Simulation summary

PbO2 (lead dioxide) (space group Pbcn) by r2SCAN meta-GGA -> mean atomic volume 13.9 Å^3/atom [measured: PbO2 (P42/mnm): volume = 13.88 Å³/atom (diffraction)]
CeGe2Ru2 (space group I4/mmm) by r2SCAN meta-GGA -> volume dependence of the magnetic moment, ∂ln m/∂ln V 0.90, bulk modulus (K) 127 GPa
AgIr3O8 (space group P2) by r2SCAN meta-GGA -> modulus of elasticity in shear 74 GPa, modulus of elasticity 198 GPa
ClCs2F3KRb (space group Pm) by r2SCAN meta-GGA -> average high-frequency dielectric constant 2.198, long-wavelength refractive index n∞ averaged over polarisation directions 1.483
CFN2Y (space group P21/m) by r2SCAN meta-GGA -> RMS atomic displacement (Y, a axis, 298 K) 0.071 Å, r.m.s. amplitude of vibration of yttrium parallel to the b axis at 298 K 0.063 Å, rms thermal displacement of Y atoms parallel to c at 298 K 0.075 Å, RMS atomic displacement (C, a axis, 298 K) 0.067 Å, r.m.s. amplitude of vibration of carbon parallel to the b axis at 298 K 0.082 Å, rms thermal displacement of C atoms parallel to c at 298 K 0.084 Å
Cu4MgY (space group F-43m) by r2SCAN meta-GGA -> spectral reflectance R(λ) at 450 nm 50 %, spectral reflectance R(λ) at 550 nm 61 %, spectral reflectance R(λ) at 633 nm 69 %, spectral reflectance R(λ) at 650 nm 70 %
Ir8Si (space group I4/mmm) by MACE-MPA-0 (machine-learned potential) -> C44 171.0 GPa, polycrystalline Poisson's ratio ν (Hill average) 0.344, polycrystalline longitudinal sound velocity 5.262 km/s, polycrystalline shear wave velocity 2.566 km/s, elastic Debye temperature θD 354.2 K
Cd2F9NaRb3 (space group P-3m1) by r2SCAN meta-GGA -> electric field gradient Vzz at Na -0.27 ×10²¹ V/m², asymmetry parameter η of the Na EFG tensor 0.00, magnitude of CQ(Na) 0.671 MHz, highest NQR transition frequency for Na 0.335 MHz, electric field gradient Vzz at Cd 0.98 ×10²¹ V/m², asymmetry parameter η of the Cd EFG tensor 0.00